First-principles data

## Fe2RuSi [F-43m]
r2SCAN meta-GGA results
magnetisation μ<sub>0M</sub>: 1.27 T
Fermi-level spin polarization: -44 %
experiment: Fe2RuSi (Fm-3m): saturation moment per atom = 1.218 μB (saturation magnetization at 5 K)

## tetragonal TiCu<sub>2</sub>Ag<sub>2</sub>Te<sub>4</sub> [I-42m, no. 121], +0.75% (001) biaxial strain
PET-MAD-S 1.6 (machine-learned potential) results
softest optical mode frequency at q = 0 (negative if unstable): 44.48 cm⁻¹

## calcium metaantimonate (11-20) with a magnesium tungstate (010) overlayer
r2SCAN+rVV10 results
W<sub>sep</sub>: 1.38 J m-2
d<sub>min</sub> (film–substrate): 1.93 Å
interfacial dipole shift: -0.90 eV

## monoclinic SnKCs<sub>2</sub>F<sub>8</sub> [P2/m, no. 10]
r2SCAN meta-GGA results
E above hull: 74 meV per atom
cohesive energy E<sub>c</sub>: 3.74 eV/atom
density ρ: 3.76 g cm⁻³
formation enthalpy with spin-orbit coupling: -2.698 eV/atom

## HfNb3N4 [Pmmm]
r2SCAN meta-GGA results
density ρ: 9.750 g cm⁻³
mean NN distance: 2.207 Å
a-axis lattice constant: 3.119 Å
cell length b: 4.433 Å
lattice parameter c: 6.322 Å
mean bond length between the Nb site and its 6 nearest neighbours: 2.223 Å

## monoclinic MnZn<sub>2</sub>SiO<sub>6</sub> [P2<sub>1</sub>, no. 4]
r2SCAN+U results
d<sub>NN</sub>(Si–O): 1.61 Å
d<sub>NN</sub>(Mn–O): 1.82 Å
d<sub>NN</sub>(Zn–O): 1.90 Å

## trigonal ordered Si<sub>0.5</sub>Ge<sub>0.5</sub> [P3m1, no. 156]
rVV10 results
calculated minimum direct energy gap: 0.670 eV

## hexagonal Al<sub>2</sub>ZnMg<sub>6</sub> [P-62m, no. 189]
r2SCAN meta-GGA results
mean Bader charge on magnesium atoms: 1.40 e
mean Bader charge on zinc atoms: -2.98 e
mean Bader charge on aluminum atoms: -2.72 e

## DyMgSn [I4/mmm]
r2SCAN meta-GGA results
phonon energy at 50% accumulation of the 77 K electrical resistivity: 14 meV

## cubic diamond (C), Al on a lattice site (Al<sub>C</sub>)
HSE06 hybrid DFT results
E(1+/0) - E<sub>VBM</sub>: 0.21 eV
E<sub>CBM</sub> - E(1+/0): 5.09 eV
E(0/1−) - E<sub>VBM</sub>: 0.98 eV
E<sub>CBM</sub> - E(0/1−): 4.32 eV

## tetragonal Al<sub>3</sub>InZn<sub>4</sub>Sr<sub>2</sub> [P-4m2, no. 115]
r2SCAN meta-GGA results
wavelength at the reflectance minimum: 690 nm
minimum reflectance of the dip: 50 %

## AgP3O9 [C2221], at 300 K
r2SCAN meta-GGA results
frequency at 90% cumulative lattice thermal conductivity: 250 cm⁻¹

## monoclinic Ta<sub>6</sub>C<sub>5</sub> [C2/m, no. 12]
DFT (PBEsol) results
bulk resistivity at room temperature: 30.0 μΩ cm

## orthorhombic ordered KI<sub>0.25</sub>Br<sub>0.75</sub> [Cmmm, no. 65]
r2SCAN+rVV10 results
electron density-of-states effective mass: 0.37 m0
CB effective density of states at room temperature: 5.7e+18 per cm³
ΔE to next CB: 0.99 eV
hole mass: 2.3 m0
density-of-states mass m<sub>d</sub>* for holes: 4.1 m0
valence band effective density of states N<sub>v</sub> at room temperature: 2.1e+20 per cm³

## monoclinic Zr<sub>4</sub>CO [P2/m, no. 10]
r2SCAN meta-GGA results
main component V<sub>zz</sub> of the EFG tensor at C: 0.26 ×10²¹ V/m²
η<sub>Q</sub>(C): 0.52
main component V<sub>zz</sub> of the EFG tensor at O: 1.30 ×10²¹ V/m²
η<sub>Q</sub>(O): 0.57
size of the O NMR quadrupolar coupling C<sub>Q</sub>: 0.804 MHz
highest NQR transition frequency for O: 0.228 MHz

## Zr2Ir5AlB2 [P4/mbm]
r2SCAN meta-GGA results
atomic volume: 13.7 Å^3/atom